- CrB-type ZrPt: SCAN average volume per atom 18.9 Å³ per atom; vs experiment: ZrPt (Pm-3m): volume 18.13 Å³/atom (diffraction)
- NbP4O12 (C2/c): r2SCAN average volume per atom 13.2 Å³ per atom